Calculated properties

We ran PET-OMAD-S (machine-learned potential) on α-ZrSi (space group Pnma) and found that its lowest optical phonon at the zone centre (negative if imaginary) is 144.9 cm⁻¹, its mean linear thermal expansion coefficient at 300 K is 8.894 10⁻⁶/K, its mean Grüneisen parameter at 300 K is 1.679, its heat capacity at constant pressure at 300 K is 44.58 J/(mol K) and its entropy at 298.15 K is 48.76 J/(mol K). Experimentally, ZrSi (phase not stated) has a linear thermal expansion coefficient of 8.3 10⁻⁶/K. We ran DFT-PBEsol on L21 ScCu$_2$In and found that its lowest optical phonon at the zone centre (negative if imaginary) is 123.4 cm⁻¹, its mean linear thermal expansion coefficient at 300 K is 14.76 10⁻⁶/K, its mean Grüneisen parameter at 300 K is 1.950, its heat capacity at constant pressure at 300 K is 98.68 J/(mol K) and its entropy at 298.15 K is 146.40 J/(mol K). When B$_2$NP (space group P3m1) is calculated with PET-OMAD-S (machine-learned potential), the lowest optical phonon at the zone centre (negative if imaginary) is 269.8 cm⁻¹, the mean linear thermal expansion coefficient at 300 K is 4.369 10⁻⁶/K, the thermal expansion coefficient across the c axis at 300 K is 5.309 10⁻⁶/K, the thermal expansion coefficient along the c axis at 300 K is 2.490 10⁻⁶/K, the mean Grüneisen parameter at 300 K is 1.073 and the heat capacity at constant pressure at 300 K is 53.88 J/(mol K). We ran DFT-PBEsol on LiInSi (space group F$\bar{4}$3m) and found that its lowest optical phonon at the zone centre (negative if imaginary) is 248.6 cm⁻¹, its mean linear thermal expansion coefficient at 300 K is 14.39 10⁻⁶/K, its mean Grüneisen parameter at 300 K is 1.258, its heat capacity at constant pressure at 300 K is 68.52 J/(mol K) and its entropy at 298.15 K is 85.80 J/(mol K). We ran DFT-PBEsol on cubic BaSnO$_3$ (space group Pm$\bar{3}$m) (pressurized to 20 GPa) and found that its lowest optical phonon at the zone centre (negative if imaginary) is 157.6 cm⁻¹, its mean linear thermal expansion coefficient at 300 K is 4.846 10⁻⁶/K, its mean Grüneisen parameter at 300 K is 1.372, its heat capacity at constant pressure at 300 K is 99.40 J/(mol K) and its entropy at 298.15 K is 110.00 J/(mol K). Experiment gives BaSnO3 (cubic, Pm-3m) at ambient pressure a linear thermal expansion coefficient of 9.3 10⁻⁶/K (ceramic, 300 to 1773 K, about 95% dense, dilatometry). When zircon-type LuPO$_4$ (space group I4$_1$/amd) (pressurized to 6 GPa) is calculated with PET-OMAD-S (machine-learned potential), the lowest optical phonon at the zone centre (negative if imaginary) is 112.9 cm⁻¹, the mean linear thermal expansion coefficient at 300 K is 10.61 10⁻⁶/K, the mean Grüneisen parameter at 300 K is 2.411, the heat capacity at constant pressure at 300 K is 104.28 J/(mol K) and the entropy at 298.15 K is 103.98 J/(mol K). In experiments on LuPO4 (I41/amd) at ambient pressure, the heat capacity is 99.72 J/(mol K) (298.15 K, fit to adiabatic and drop calorimetry) and the standard entropy is 99.72 J/(mol K) (298.15 K, adiabatic calorimetry). In experiments on LuPO4 (zircon, I41/amd) at ambient pressure, the linear thermal expansion coefficient is 6.44 10⁻⁶/K (298 to 1273 K, average over axes, high-temperature XRD). We ran DFT-PBEsol on AlBAs$_2$ (space group R3m) and found that its lowest optical phonon at the zone centre (negative if imaginary) is 85.12 cm⁻¹, its mean linear thermal expansion coefficient at 300 K is 5.214 10⁻⁶/K, its thermal expansion coefficient across the c axis at 300 K is 6.225 10⁻⁶/K, its thermal expansion coefficient along the c axis at 300 K is 3.194 10⁻⁶/K, its mean Grüneisen parameter at 300 K is 0.747 and its heat capacity at constant pressure at 300 K is 82.08 J/(mol K). We ran DFT-PBEsol on Sr$_2$Sn (space group Pnma) and found that its lowest optical phonon at the zone centre (negative if imaginary) is 50.20 cm⁻¹, its mean linear thermal expansion coefficient at 300 K is 15.54 10⁻⁶/K, its mean Grüneisen parameter at 300 K is 1.005, its heat capacity at constant pressure at 300 K is 74.55 J/(mol K) and its entropy at 298.15 K is 142.77 J/(mol K). We ran DFT-PBEsol on α-LiIO$_3$ and found that its lowest optical phonon at the zone centre (negative if imaginary) is 111.1 cm⁻¹, its mean linear thermal expansion coefficient at 300 K is 29.06 10⁻⁶/K, its thermal expansion coefficient across the c axis at 300 K is 21.67 10⁻⁶/K, its thermal expansion coefficient along the c axis at 300 K is 43.84 10⁻⁶/K, its mean Grüneisen parameter at 300 K is 1.292 and its heat capacity at constant pressure at 300 K is 100.40 J/(mol K). Experiment gives it a linear thermal expansion coefficient of 48 10⁻⁶/K (single crystal, along c), a linear thermal expansion coefficient of 28 10⁻⁶/K (in the basal plane, 298 K), a linear thermal expansion coefficient of 48 10⁻⁶/K (along c, 298 K) and a heat capacity of 106 J/(mol K) (hexagonal). We ran DFT-PBEsol on YPb3 (space group Pm-3m) and found that its lowest optical phonon at the zone centre (negative if imaginary) is 67.83 cm⁻¹, its mean linear thermal expansion coefficient at 300 K is 19.70 10⁻⁶/K, its mean Grüneisen parameter at 300 K is 2.227, its heat capacity at constant pressure at 300 K is 104.40 J/(mol K) and its entropy at 298.15 K is 219.56 J/(mol K). We ran DFT-PBEsol on zircon (ZrSiO$_4$) and found that its lowest optical phonon at the zone centre (negative if imaginary) is 127.4 cm⁻¹, its mean linear thermal expansion coefficient at 300 K is 2.753 10⁻⁶/K, its mean Grüneisen parameter at 300 K is 0.706, its heat capacity at constant pressure at 300 K is 100.98 J/(mol K) and its entropy at 298.15 K is 86.34 J/(mol K). Measurements on ZrSiO4 (I41/amd) find a linear thermal expansion coefficient of 4.2 10⁻⁶/K (zircon, 273 to 1273 K, mean linear coefficient), a Grüneisen parameter of 0.99 (zircon, from thermal expansion, bulk modulus and specific heat, from elastic constants), a heat capacity of 101 J/(mol K) (zircon, 294 to 324 K, mean over range) and a standard entropy of 84 J/(mol K) (zircon, 298 K). When L12 Pt$_3$Sn (space group Pm$\bar{3}$m) (pressurized to 12 GPa) is calculated with DFT-PBEsol, the lowest optical phonon at the zone centre (negative if imaginary) is 105.8 cm⁻¹, the mean linear thermal expansion coefficient at 300 K is 8.238 10⁻⁶/K, the mean Grüneisen parameter at 300 K is 2.761, the heat capacity at constant pressure at 300 K is 99.28 J/(mol K) and the entropy at 298.15 K is 160.84 J/(mol K). We ran DFT-PBEsol on LiMgRhSn (space group F-43m) and found that its lowest optical phonon at the zone centre (negative if imaginary) is 148.2 cm⁻¹, its mean linear thermal expansion coefficient at 300 K is 14.28 10⁻⁶/K, its mean Grüneisen parameter at 300 K is 1.765, its heat capacity at constant pressure at 300 K is 93.60 J/(mol K) and its entropy at 298.15 K is 121.48 J/(mol K). When hexagonal LiI is calculated with PET-OMAD-S (machine-learned potential), the lowest optical phonon at the zone centre (negative if imaginary) is 26.39 cm⁻¹, the mean linear thermal expansion coefficient at 300 K is 39.54 10⁻⁶/K, the thermal expansion coefficient across the c axis at 300 K is 41.12 10⁻⁶/K, the thermal expansion coefficient along the c axis at 300 K is 36.38 10⁻⁶/K, the mean Grüneisen parameter at 300 K is 1.424 and the heat capacity at constant pressure at 300 K is 48.80 J/(mol K). As measured, LiI (Fm-3m) has a linear thermal expansion coefficient of 56 10⁻⁶/K (273 to 350 K), a linear thermal expansion coefficient of 59 10⁻⁶/K, a Grüneisen parameter of 2.22 (298.15 K, thermodynamic) and a heat capacity of 51.04 J/(mol K) (298 K). As measured, LiI (NaCl structure, Fm-3m) has a linear thermal expansion coefficient of 59 10⁻⁶/K (298 K, dilatometer). When antifluorite K2Se (space group Fm-3m) is calculated with PET-OMAD-S (machine-learned potential), the lowest optical phonon at the zone centre (negative if imaginary) is 115.8 cm⁻¹, the mean linear thermal expansion coefficient at 300 K is 30.83 10⁻⁶/K, the mean Grüneisen parameter at 300 K is 1.415, the heat capacity at constant pressure at 300 K is 76.23 J/(mol K) and the entropy at 298.15 K is 135.93 J/(mol K). When CdSe (space group P63/mmc) is calculated with PET-OMAD-S (machine-learned potential), the lowest optical phonon at the zone centre (negative if imaginary) is 63.13 cm⁻¹, the mean linear thermal expansion coefficient at 300 K is 19.26 10⁻⁶/K, the thermal expansion coefficient across the c axis at 300 K is 11.32 10⁻⁶/K, the thermal expansion coefficient along the c axis at 300 K is 35.14 10⁻⁶/K, the mean Grüneisen parameter at 300 K is 2.223 and the heat capacity at constant pressure at 300 K is 50.68 J/(mol K). In the lab, CdSe (P63mc) shows a linear thermal expansion coefficient of 3.8 10⁻⁶/K (300 K) and a heat capacity of 48.46 J/(mol K). In the lab, CdSe (wurtzite, P63mc) shows a linear thermal expansion coefficient of 4.4 10⁻⁶/K (in the basal plane, 300 K) and a linear thermal expansion coefficient of 2.45 10⁻⁶/K (along c, 300 K). When ScInGaN$_3$ (space group P3m1) is calculated with PET-OMAD-S (machine-learned potential), the lowest optical phonon at the zone centre (negative if imaginary) is 111.5 cm⁻¹, the mean linear thermal expansion coefficient at 300 K is 10.80 10⁻⁶/K, the thermal expansion coefficient across the c axis at 300 K is 11.93 10⁻⁶/K, the thermal expansion coefficient along the c axis at 300 K is 8.552 10⁻⁶/K, the mean Grüneisen parameter at 300 K is 2.066 and the heat capacity at constant pressure at 300 K is 123.96 J/(mol K). We ran PET-OMAD-S (machine-learned potential) on alpha′-Ag3In (space group Pm-3m) (at 2.5 GPa) and found that its lowest optical phonon at the zone centre (negative if imaginary) is 97.36 cm⁻¹, its mean linear thermal expansion coefficient at 300 K is 22.16 10⁻⁶/K, its mean Grüneisen parameter at 300 K is 2.913, its heat capacity at constant pressure at 300 K is 103.08 J/(mol K) and its entropy at 298.15 K is 175.24 J/(mol K). When Ag3In (alloy, P63/mmc) at ambient pressure is measured, the linear thermal expansion coefficient is 18.63 10⁻⁶/K (343 to 523 K, thermomechanical analysis). We ran DFT-PBEsol on NaHF$_2$ (space group R$\bar{3}$m) (pressurized to 2 GPa) and found that its lowest optical phonon at the zone centre (negative if imaginary) is 167.4 cm⁻¹, its mean linear thermal expansion coefficient at 300 K is 19.93 10⁻⁶/K, its thermal expansion coefficient across the c axis at 300 K is 30.76 10⁻⁶/K, its mean Grüneisen parameter at 300 K is 0.968, its heat capacity at constant pressure at 300 K is 68.72 J/(mol K) and its entropy at 298.15 K is 83.44 J/(mol K). In the lab, NaHF2 (R-3m) at ambient pressure shows a heat capacity of 75 J/(mol K) (298 K) and a standard entropy of 90.92 J/(mol K) (298.15 K, evaluated compilation). We ran PET-OMAD-S (machine-learned potential) on ScNi2 (space group Fd-3m) and found that its lowest optical phonon at the zone centre (negative if imaginary) is 110.3 cm⁻¹, its mean linear thermal expansion coefficient at 300 K is 12.39 10⁻⁶/K, its mean Grüneisen parameter at 300 K is 1.857, its heat capacity at constant pressure at 300 K is 70.80 J/(mol K) and its entropy at 298.15 K is 88.95 J/(mol K). We ran DFT-PBEsol on In$_2$AlN$_3$ (space group P$\bar{3}$m1) and found that its lowest optical phonon at the zone centre (negative if imaginary) is 113.7 cm⁻¹, its mean linear thermal expansion coefficient at 300 K is 10.46 10⁻⁶/K, its thermal expansion coefficient across the c axis at 300 K is 10.85 10⁻⁶/K, its thermal expansion coefficient along the c axis at 300 K is 9.698 10⁻⁶/K, its mean Grüneisen parameter at 300 K is 2.109 and its heat capacity at constant pressure at 300 K is 123.00 J/(mol K). We ran DFT-PBEsol on RuCuAl$_2$ (space group P4/mmm) and found that its lowest optical phonon at the zone centre (negative if imaginary) is 145.0 cm⁻¹, its mean linear thermal expansion coefficient at 300 K is 10.40 10⁻⁶/K, its mean Grüneisen parameter at 300 K is 1.863, its heat capacity at constant pressure at 300 K is 91.56 J/(mol K) and its entropy at 298.15 K is 104.96 J/(mol K). We ran DFT-PBEsol on Sr$_2$N (space group R$\bar{3}$m) and found that its lowest optical phonon at the zone centre (negative if imaginary) is 101.4 cm⁻¹, its mean linear thermal expansion coefficient at 300 K is 11.93 10⁻⁶/K, its mean Grüneisen parameter at 300 K is 0.688, its heat capacity at constant pressure at 300 K is 70.47 J/(mol K) and its entropy at 298.15 K is 100.38 J/(mol K). We ran PET-OMAD-S (machine-learned potential) on hexagonal diamond Si (space group P63/mmc) and found that its lowest optical phonon at the zone centre (negative if imaginary) is 82.74 cm⁻¹, its mean linear thermal expansion coefficient at 300 K is 3.375 10⁻⁶/K, its thermal expansion coefficient across the c axis at 300 K is 7.579 10⁻⁶/K, its thermal expansion coefficient along the c axis at 300 K is -5.034 10⁻⁶/K, its mean Grüneisen parameter at 300 K is 0.526 and its heat capacity at constant pressure at 300 K is 20.15 J/(mol K). When Si (Fd-3m) is measured, the Grüneisen parameter is 0.45 (298 K). When Si (diamond cubic, Fd-3m) is measured, the linear thermal expansion coefficient is 2.6 10⁻⁶/K (300 K). When Si (diamond, Fd-3m) is measured, the linear thermal expansion coefficient is 2.5 10⁻⁶/K (300 K) and the heat capacity is 20 J/(mol K) (300 K). When Si (phase not stated) is measured, the linear thermal expansion coefficient is 2.6 10⁻⁶/K (thermally oxidized Si substrate). When SrB$_6$ (space group Pm$\bar{3}$m) is calculated with DFT-PBEsol, the lowest optical phonon at the zone centre (negative if imaginary) is 161.9 cm⁻¹, the mean linear thermal expansion coefficient at 300 K is 4.640 10⁻⁶/K, the mean Grüneisen parameter at 300 K is 0.987, the heat capacity at constant pressure at 300 K is 94.71 J/(mol K) and the entropy at 298.15 K is 80.99 J/(mol K). Experiment gives it a linear thermal expansion coefficient of 6.7 10⁻⁶/K (CaB6 type). We ran PET-OMAD-S (machine-learned potential) on BaGaSnH (space group P3m1) and found that its lowest optical phonon at the zone centre (negative if imaginary) is 92.26 cm⁻¹, its mean linear thermal expansion coefficient at 300 K is 16.86 10⁻⁶/K, its thermal expansion coefficient across the c axis at 300 K is 13.41 10⁻⁶/K, its thermal expansion coefficient along the c axis at 300 K is 23.76 10⁻⁶/K, its mean Grüneisen parameter at 300 K is 1.302 and its heat capacity at constant pressure at 300 K is 81.96 J/(mol K). When Cd$_2$MgS$_3$ (space group P3m1) is calculated with DFT-PBEsol, the lowest optical phonon at the zone centre (negative if imaginary) is 38.72 cm⁻¹, the mean linear thermal expansion coefficient at 300 K is 3.465 10⁻⁶/K, the mean Grüneisen parameter at 300 K is 0.398, the heat capacity at constant pressure at 300 K is 136.68 J/(mol K) and the entropy at 298.15 K is 197.46 J/(mol K). When γ-MoC (space group P$\bar{6}$m2) (pressurized to 5 GPa) is calculated with DFT-PBEsol, the lowest optical phonon at the zone centre (negative if imaginary) is 563.3 cm⁻¹, the mean linear thermal expansion coefficient at 300 K is 3.472 10⁻⁶/K, the thermal expansion coefficient across the c axis at 300 K is 3.610 10⁻⁶/K, the thermal expansion coefficient along the c axis at 300 K is 3.195 10⁻⁶/K, the mean Grüneisen parameter at 300 K is 1.443 and the heat capacity at constant pressure at 300 K is 34.34 J/(mol K). In the lab, MoC (hexagonal) at ambient pressure shows a linear thermal expansion coefficient of 5.76 10⁻⁶/K. In the lab, MoC (phase not stated) at ambient pressure shows a linear thermal expansion coefficient of 5.67 10⁻⁶/K (298 to 1273 K), a linear thermal expansion coefficient of 5.7 10⁻⁶/K (293 to 1273 K) and a heat capacity of 30.7 J/(mol K) (298 K). When TiNiSb (space group F-43m) is calculated with PET-OMAD-S (machine-learned potential), the lowest optical phonon at the zone centre (negative if imaginary) is 210.1 cm⁻¹, the mean linear thermal expansion coefficient at 300 K is 12.36 10⁻⁶/K, the mean Grüneisen parameter at 300 K is 2.031, the heat capacity at constant pressure at 300 K is 72.03 J/(mol K) and the entropy at 298.15 K is 98.52 J/(mol K). We ran DFT-PBEsol on CaF2-type CoSi$_2$ and found that its lowest optical phonon at the zone centre (negative if imaginary) is 340.7 cm⁻¹, its mean linear thermal expansion coefficient at 300 K is 8.116 10⁻⁶/K, its mean Grüneisen parameter at 300 K is 1.675, its heat capacity at constant pressure at 300 K is 64.71 J/(mol K) and its entropy at 298.15 K is 61.35 J/(mol K). Measurements on it find a linear thermal expansion coefficient of 10.1 10⁻⁶/K (CaF2 type), a heat capacity of 65.47 J/(mol K) (298.15 K) and a standard entropy of 15.3 cal/(mol K) (CaF2 type, 298 K). When Rb$_3$VO$_8$ (space group I$\bar{4}$2m) is calculated with PET-OMAD-S (machine-learned potential), the lowest optical phonon at the zone centre (negative if imaginary) is 40.01 cm⁻¹, the mean linear thermal expansion coefficient at 300 K is 35.42 10⁻⁶/K, the mean Grüneisen parameter at 300 K is 1.636, the heat capacity at constant pressure at 300 K is 252.2 J/(mol K) and the entropy at 298.15 K is 330.4 J/(mol K). We ran DFT-PBEsol on ZrTaCN (space group P4/mmm) and found that its lowest optical phonon at the zone centre (negative if imaginary) is 176.7 cm⁻¹, its mean linear thermal expansion coefficient at 300 K is 5.897 10⁻⁶/K, its thermal expansion coefficient across the c axis at 300 K is 5.476 10⁻⁶/K, its thermal expansion coefficient along the c axis at 300 K is 6.739 10⁻⁶/K, its mean Grüneisen parameter at 300 K is 1.909 and its heat capacity at constant pressure at 300 K is 77.64 J/(mol K).